DFT results

With DFT-r2SCAN, we obtain for the neutral Cd vacancy (VCd) in Cd<sub>4</sub>Se<sub>3</sub>S [P-43m, cubic] (32-atom cell, chemical potentials of the pure elements) (remark: doubtful: it includes the strain energy of another functional's geometry) a formation energy E<sub>f</sub> of 4.15 eV.
Calculations on AgTaRb<sub>2</sub>Po<sub>4</sub> [Fddd, orthorhombic] with r²SCAN+rVV10 yield a total magnetic moment per atom of 0.00 μ_B/atom.
Calculations on TcWK<sub>2</sub>O<sub>6</sub> [Fm-3m, cubic] with r²SCAN+U yield a magnetisation μ<sub>0M</sub> of 0.00 T.
Calculations on CrAl<sub>3</sub>O<sub>6</sub> [R3, rhombohedral] (double counting: following, kelvin: 600) with PBEsol+DMFT at 600 K, paramagnetic yield a largest long-lived local moment along one axis in paramagnetic DMFT of 2.9 Bohr magnetons and a largest equal-time local moment ⟨m_z²⟩^(1/2) from dynamical mean-field theory (DMFT) of 3.07 Bohr magnetons.
With MACE-MPA-0 (machine-learned potential), we obtain for TaTiMo2 [P2/m] a G<sub>H</sub> of 68.03 GPa, an aggregate Young's modulus Y (VRH) of 184.4 GPa, a polycrystalline Poisson's ratio ν (Hill average) of 0.355, a polycrystalline longitudinal sound velocity of 5.335 km s⁻¹, a S-wave velocity of the polycrystalline material of 2.527 km s⁻¹ and a θ<sub>D</sub> from elastic constants of 333.2 K.
With VASP (PBEsol), we obtain for BAs, doped with 10^19 cm⁻³ Be, grown at 900 °C with anion share 0 and 10^−1 bar of hydrogen, annealed at 600 °C a log₁₀ of the free-hole density n<sub>h</sub> in cm⁻³ of 19.00, a log10 of the solubility limit in cm⁻³ of 19.87 and a supersaturation (μ − μ<sub>sat</sub>) of -0.384 eV.
With DFT-PBE, we obtain for InK<sub>2</sub>IO<sub>6</sub> [R3, rhombohedral] a theoretical density of 4.18 g/cm³, a decomposition energy (negative if stable) of -5 meV per atom and an E<sub>coh</sub> per atom of 3.54 eV atom⁻¹.
Calculations on ScRhSi2 [Pnma] (pH: 7) with a Pourbaix diagram (r²SCAN, with tabulated energies of ions and oxides) yield an aqueous decomposition free energy ΔG<sub>pbx</sub> at 1.23 V and pH 7 of 6.49 eV atom⁻¹, a fraction of atoms, not counting oxygen and hydrogen, that pass into solution or the gas phase at pH 7 and a potential of 1.23 V of 25 % and a volume of oxygen-bearing solid decomposition products relative to the original volume at 1.23 V and pH 7 of 1.6.